RuCuSc₂ (space group P4/mmm); PET-OMAD-S (machine-learned potential); coefficient of linear expansion at 300 K averaged over the three principal axes 11.14 ppm/K; Grüneisen constant γ at 300 K 1.624; constant-pressure heat capacity (Cp) at 300 K 95.44 J/(mol K); standard entropy at 298.15 K 129.52 J/(mol K)
Ga₂InSr (space group Pnma); DFT-r2SCAN; hull distance 30 meV/atom; E_coh per atom 2.97 eV atom⁻¹; electronic density of states at the Fermi level N(EF) 0.32 per eV per atom; band value of the electronic specific heat coefficient 2.96 mJ/(mol K²); mass per unit volume 5.69 g/cm^3
MoV₈Ta₃ (space group P3m1); DFT-r2SCAN; hull distance 15 meV/atom; E_coh per atom 5.69 eV atom⁻¹; electronic density of states at the Fermi level N(EF) 0.55 per eV per atom; band value of the electronic specific heat coefficient 15.6 mJ/(mol K²); mass per unit volume 9.83 g/cm^3; spin-orbit-corrected formation energy per atom -0.117 eV atom⁻¹
Co2ZnSi (space group P4/mmm); PBEsol+DMFT; electronic specific heat coefficient 7.844 mJ/(mol K²)
SnVW₂Se₈ (space group P3m1); PBEsol+DMFT; electronic specific heat coefficient 25.56 mJ/(mol K²)
WC-type NbN, at 7.5 GPa; PET-OMAD-S (machine-learned potential); standard entropy at 298.15 K 29.38 J/(mol K); vs expt.: NbN (phase not stated) at ambient pressure: standard entropy 8.25 cal/(mol K) (298 K)
YB₂C₂ (space group P4/mbm); DFT-r2SCAN; SC gap 0.41 meV; relative spread of the superconducting gap 31 %; λL 46 nm; coherence length ξ 260 nm; electronic specific heat coefficient γ including electron-phonon enhancement 3.2 mJ/(K² mol of formula units); DOS at EF summed over both spin channels 0.18 per eV per atom; vs expt.: Sommerfeld coefficient 3.15 mJ/(mol K²) (below 1.6 K, by heat capacity, on a textured polycrystal)
Zr3SnO8 (space group Immm); DFT-PBEsol; coefficient of linear expansion at 300 K averaged over the three principal axes 2.761 ppm/K; Grüneisen constant γ at 300 K 0.656; constant-pressure heat capacity (Cp) at 300 K 232.7 J/(mol K); standard entropy at 298.15 K 229.2 J/(mol K)